Simulation summary

formula; space group; system; theory; remark; result; experiment
MnPF; No. 2; -; r2SCAN; -; "average frequency weighted by the Mn partial VDOS 176 1/cm; average frequency weighted by the P partial VDOS 262 1/cm; average frequency weighted by the F partial VDOS 254 1/cm"; -
BaSiCl4F2; No. 139; -; LDA; doubtful: the cell and its end members may not have kept one structure; ΔH_mix relative to BaSiF6 (Fm-3m) and BaSiCl6 (Fm-3m) -10.16 meV atom⁻¹; -
Pd2Si; No. 189; -; r2SCAN; -; "rms displacement of Pd along c at 298 K 0.087 angstrom; rms displacement of Pd perpendicular to c at 298 K 0.102 angstrom; rms displacement of Si along c at 298 K 0.105 angstrom; rms displacement of Si perpendicular to c at 298 K 0.079 angstrom"; -
IrRhCr2; No. 25; -; r2SCAN; -; "Cr-3d N(E_F) per eV per Cr atom 0.67; Rh-4d N(E_F) per eV per Rh atom 0.56; Ir-5d N(E_F) per eV per Ir atom 0.52"; -
Ir5CoMg2B2; No. 127; -; r2SCAN; -; "rms displacement of B along c at 298 K 0.063 angstrom; rms displacement of B perpendicular to c at 298 K 0.077 angstrom"; -
Al2Ba3Ge3; No. 63; -; r2SCAN; -; "perceptual lightness L* 75; CIELAB a* 1; b* coordinate in CIELAB colour space -2; metric chroma C*_ab 2"; -
Ba5Si2N6; No. 19; Ba vacancy, Wyckoff site 4a, x = 0.17, y = 0.74, z = 0.23; r2SCAN with HSE06 band edges; -; FWHM at 300 K of the luminescence from electron capture by a centre of charge -1 0.47 eV; -
Pd2Ta; No. 71; -; LDA; -; "DOS near E_F (about ±0.2 eV) 0.560 states/eV per atom; mean Fermi velocity ⟨v_F⟩ 5.554 10⁵ m/s"; -
VAlNaO4; No. 82; -; MACE-MPA-0 (machine-learned potential); -; B_0 44 GPa; -
Bi2Ba2O2Se3; No. 12; -; GW (G0W0 from r2SCAN); -; "theoretical minimum direct band gap 2.26 eV; quasiparticle renormalization factor Z at the VBM 0.76; quasiparticle weight at the conduction band minimum 0.79; theoretical band gap including spin-orbit coupling 1.77 eV; theoretical minimum direct band gap with spin-orbit coupling 1.77 eV"; -
Ba2LaTaO6; C2/m; Mo substituting for Ta, 1 in 4; HSE06; -; "theoretical largest eigenvalue gap in the neighborhood of the Fermi level 2.176 eV; theoretical HOMO-LUMO gap 1.848 eV; net spin magnetic moment per cell 1 μB; maximum site-projected spin moment 0.586 μB"; -
NiRbO6I; No. 149; -; HSE06+BSE; -; "energy of the first bright exciton 2.659 eV; threshold energy for strong absorption (10 per micrometer) 2.509 eV"; -
(11-20)-oriented CrAgTe2 surface; No. 166; t_film = 3.9 Å; LDA; doubtful: it includes the strain energy of another functional's geometry; surface energy σ 0.4 J/m2; -
Nb2Gd4Na2K2O13; No. 15; -; r2SCAN; -; "hole mass along the b-axis 1.6 m_e; m_h* along c 5.4 m_e"; -
Ta4Na2O11; No. 167; substitutional C on the O site, site multiplicity 18, Wyckoff letter e, coordinates 0.75 0 0.25; HSE06; -; "trap level E_t − E_v (+2/+4) 2.75 eV; trap depth E_c − E_t (+2/+4) 2.26 eV; trap level E_t − E_v (+1/+2) 2.99 eV; trap depth E_c − E_t (+1/+2) 2.02 eV"; -
Ga4BaSe7; No. 7; -; r2SCAN and r2SCAN+rVV10; -; "refractive index for light polarized along the b axis 2.490; refractive index for light polarized at θ = 1° from z and φ = 180° from x 2.506; refractive index for light polarized along the a axis 2.570"; refractive index = 2.6436 (at 587.5 nm, middle principal value, 298 K, prism)
HgIn2ICl; C2/m; -; r2SCAN+rVV10; -; mean atomic volume 32 Å³ per atom; -
TiPbSr2O6; No. 14; -; r2SCAN; -; r2SCAN gap without SOC 2.30 eV; -
IrCuSiS4; No. 74; -; r2SCAN; -; E_f -0.7 eV per atom; -
AuAgF7; No. 62; -; HSE06; -; "theoretical minimum direct band gap 2.76 eV; theoretical band gap including spin-orbit coupling 2.66 eV"; -
In7Pd4Y3; No. 12; -; r2SCAN; -; resistivity × MFP, worst axis 38.2 ×10⁻¹⁶ Ω m²; -
La2NBr2F; No. 72; La vacancy, at the defect's most favorable μ limit; r2SCAN with HSE06 band edges; further charges may be stable; E_form (E_F at midgap) 4.18 eV; -
4H-SiC; No. 186; -; M05; -; theoretical band gap 4.0 eV; band gap = 3.26 eV (4H, indirect)
ordered InP0.2As0.8; No. 119; -; r2SCAN; -; lowest zone-centre optic mode frequency (negative when imaginary) 45.22 1/cm; -
zinc-blende InP; -; N–vacancy complex (N_P–V_In); r2SCAN; "the host may rearrange around N_P–v_In(+5); N_P–v_In(+3) can rearrange into a lower defect; the host may rearrange around N_P–v_In(+3); N_P–v_In can rearrange into a lower defect; at or just beyond a band edge in HSE06"; trap level E_t − E_v (+3/+5) -0.32 eV; -
In2PbCl4; No. 55; -; r2SCAN+rVV10; -; "Pb-site V_zz 8.11 ×10²¹ V/m²; quadrupole asymmetry parameter for lead 0.21; In-site V_zz -1.10 ×10²¹ V/m²; quadrupole asymmetry parameter for indium 0.06; magnitude of C_Q(In) 20.6 MHz; In NQR frequency ν_NQR (highest line) 3.43 MHz"; -
Al4NiDy; No. 63; -; r2SCAN; -; "ε″ (interband, 0.5 eV) 55; ε″ (interband, 0.75 eV) 45; ε″ (interband, 1 eV) 33; ε″ (interband, 1.25 eV) 32; ε″ (interband, 1.5 eV) 31; ε″ (interband, 2 eV) 23"; -
Bi2Ba4S; No. 139; -; r2SCAN + spin-orbit coupling; -; "VB spin splitting 0.00 meV; k-linear spin-splitting coefficient of the valence band 0.00 eV Å; conduction-band spin splitting 0.00 meV; spin-splitting strength α in the conduction band 0.00 eV Å"; -
SbGa3N2As2; No. 156; -; LDA; -; DOS near E_F (about ±0.2 eV) 0.211 states/eV per atom; -
SnPtNi; No. 194; -; r2SCAN; -; "density ρ 13.59 g/cm³; energy above the lowest-energy combination of other phases 155 meV atom⁻¹; cohesive energy of the solid 4.75 eV per atom; DOS(E_F) 0.46 per eV per atom"; -
Al6Nb; No. 12; uniaxially strained by +1.6% along [001]; PBEsol; -; "DOS near E_F (about ±0.2 eV) 0.479 states/eV per atom; E_strained − E_unstrained 2.175 meV atom⁻¹; uniaxial tensile stress (negative in compression) 2.724 GPa"; -
Ni12ZnSi3; P4/mmm; -; r2SCAN; -; "Ni-3d N(E_F) per eV per Ni atom 0.68; Zn-3d N(E_F) per eV per Zn atom 0.014; Si-3p N(E_F) per eV per Si atom 0.11"; -